Calculated properties

We ran DFT (PBEsol) on copper tantalum sulfide in I4̄2m and found that its wavenumber of the lowest-lying optical phonon at the Brillouin zone centre (negative if imaginary) is 61.28 1/cm.

When rocksalt strontium sulfide in Fm3̄m (+1.2% uniaxial strain along [111]) is calculated with DFT (PBEsol), the wavenumber of the lowest-lying optical phonon at the Brillouin zone centre (negative if imaginary) is 182.6 1/cm, the κl,avg (300 K) is 11.97 W/mK, the lattice thermal conductivity perpendicular to the c axis at room temperature is 11.97 W/mK, the κL,c(300 K) is 11.97 W/mK and the Tr(κL)/3 at room temperature with zero isotopic mass variance is 12.07 W/mK.

When Ti₂Mo₂CN in I4̄m2 is calculated with DFT (PBEsol), the wavenumber of the lowest-lying optical phonon at the Brillouin zone centre (negative if imaginary) is 136.3 1/cm, the basal-plane ρe-ph at room temperature is 77.28 μΩ·cm, the phonon resistivity ρph parallel to c at room temperature is 81.88 μΩ·cm, the λ is 0.759 and the mean free path le of conduction electrons at room temperature is 1.726 nm.

We ran DFT (PBEsol) on TaSiC₂ in P3m1 and found that its wavenumber of the lowest-lying optical phonon at the Brillouin zone centre (negative if imaginary) is 140.2 1/cm, its basal-plane ρe-ph at room temperature is 70.84 μΩ·cm, its phonon resistivity ρph parallel to c at room temperature is 60.22 μΩ·cm, its λ is 0.927 and its mean free path le of conduction electrons at room temperature is 2.380 nm.

We ran PET-OMat-S (machine-learned potential) on IrRhCu2 in P3m1 and found that its wavenumber of the lowest-lying optical phonon at the Brillouin zone centre (negative if imaginary) is 77.97 1/cm.

We ran DFT (PBE) on SbCuS₂ in P3m1 and found that its wavenumber of the lowest-lying optical phonon at the Brillouin zone centre (negative if imaginary) is 42.25 1/cm.

We ran DFT (PBEsol) on wurtzite silver bromide and found that its wavenumber of the lowest-lying optical phonon at the Brillouin zone centre (negative if imaginary) is 20.11 1/cm.

We ran DFT (PBEsol) on CdZnSe2 in P-4m2 (at 4 GPa) and found that its wavenumber of the lowest-lying optical phonon at the Brillouin zone centre (negative if imaginary) is 41.99 1/cm, its κl,avg (300 K) is 5.053 W/mK, its lattice thermal conductivity perpendicular to the c axis at room temperature is 5.284 W/mK, its κL,c(300 K) is 4.590 W/mK and its Tr(κL)/3 at room temperature with zero isotopic mass variance is 5.148 W/mK.

When SrPd₂As₂ in I4/mmm (at 8 GPa) is calculated with DFT (r2SCAN), the wavenumber of the lowest-lying optical phonon at the Brillouin zone centre (negative if imaginary) is 56.83 1/cm.

When NaIn in Fd3̄m (+2.4% biaxial strain in the (001) plane) is calculated with DFT (r2SCAN), the wavenumber of the lowest-lying optical phonon at the Brillouin zone centre (negative if imaginary) is 98.91 1/cm.

We ran GFN1-xTB (tight binding) on Ga₄AlSbAs₄ in I4̄m2 and found that its wavenumber of the lowest-lying optical phonon at the Brillouin zone centre (negative if imaginary) is 30.93 1/cm.

When delta-niobium dihydride (+2.4% uniaxial strain along [001]) is calculated with DFT (r2SCAN), the wavenumber of the lowest-lying optical phonon at the Brillouin zone centre (negative if imaginary) is 1036 1/cm, the basal-plane ρe-ph at room temperature is 14.98 μΩ·cm, the phonon resistivity ρph parallel to c at room temperature is 12.67 μΩ·cm, the λ is 0.475 and the mean free path le of conduction electrons at room temperature is 6.265 nm.

We ran DFT (PBEsol) on ordered Ge₁.₅Si₁.₅N₄ in R3 and found that its wavenumber of the lowest-lying optical phonon at the Brillouin zone centre (negative if imaginary) is 171.6 1/cm.

We ran DFT (LDA) on rocksalt niobium carbide (-2.4% biaxial strain in the (001) plane) and found that its wavenumber of the lowest-lying optical phonon at the Brillouin zone centre (negative if imaginary) is 513.0 1/cm.

We ran MACE-MPA-0 (machine-learned potential) on TiHf₂NbSi₄ in Pmmm and found that its wavenumber of the lowest-lying optical phonon at the Brillouin zone centre (negative if imaginary) is -88.72 1/cm.

We ran PET-OMat-S (machine-learned potential) on Cu₂In₂S₃Se in C2 and found that its wavenumber of the lowest-lying optical phonon at the Brillouin zone centre (negative if imaginary) is 62.26 1/cm.

We ran PET-OMat-S (machine-learned potential) on w-boron nitride (+1% biaxial strain in the (10-10) plane) and found that its wavenumber of the lowest-lying optical phonon at the Brillouin zone centre (negative if imaginary) is 454.1 1/cm, its κl,avg (300 K) is 555.8 W/mK, its lattice thermal conductivity perpendicular to the c axis at room temperature is 578.9 W/mK, its κL,c(300 K) is 509.6 W/mK and its Tr(κL)/3 at room temperature with zero isotopic mass variance is 1045 W/mK. When unstrained BN (P63/mmc) is measured, the thermal conductivity is 4.8 W/(m K) (along c, 295 K, time-domain thermoreflectance). When unstrained BN (cubic, F-43m) is measured, the thermal conductivity is 6 W/(cm K) (300 K). When unstrained BN (hexagonal, P63/mmc) is measured, the thermal conductivity is 390 W/(m K) (in the basal plane, 298 K, bulk).

When AgSn in I4₁/amd is calculated with DFT (LDA), the wavenumber of the lowest-lying optical phonon at the Brillouin zone centre (negative if imaginary) is 59.76 1/cm.

We ran SevenNet-0 (machine-learned potential) on cubic rhenium trioxide in Pm3̄m (at 5 GPa) and found that its wavenumber of the lowest-lying optical phonon at the Brillouin zone centre (negative if imaginary) is 115.1 1/cm.

When PdSe in P63/mmc is calculated with SevenNet-l3i5 (machine-learned potential), the wavenumber of the lowest-lying optical phonon at the Brillouin zone centre (negative if imaginary) is -25.60 1/cm.

We ran PET-MAD-S 1.6 (machine-learned potential) on Pb₂SnSe₂Te in I4/mmm and found that its wavenumber of the lowest-lying optical phonon at the Brillouin zone centre (negative if imaginary) is 19.15 1/cm.

When RuZr3N4 in I4/mmm is calculated with DFT (r2SCAN), the wavenumber of the lowest-lying optical phonon at the Brillouin zone centre (negative if imaginary) is -99.14 1/cm.

We ran r²SCAN+rVV10 on cubic barium fluoride and found that its wavenumber of the lowest-lying optical phonon at the Brillouin zone centre (negative if imaginary) is 194.4 1/cm.

We ran DFT (PBEsol) on cubic potassium tantalate (-4.5% uniaxial strain along [001]) and found that its wavenumber of the lowest-lying optical phonon at the Brillouin zone centre (negative if imaginary) is -179.6 1/cm.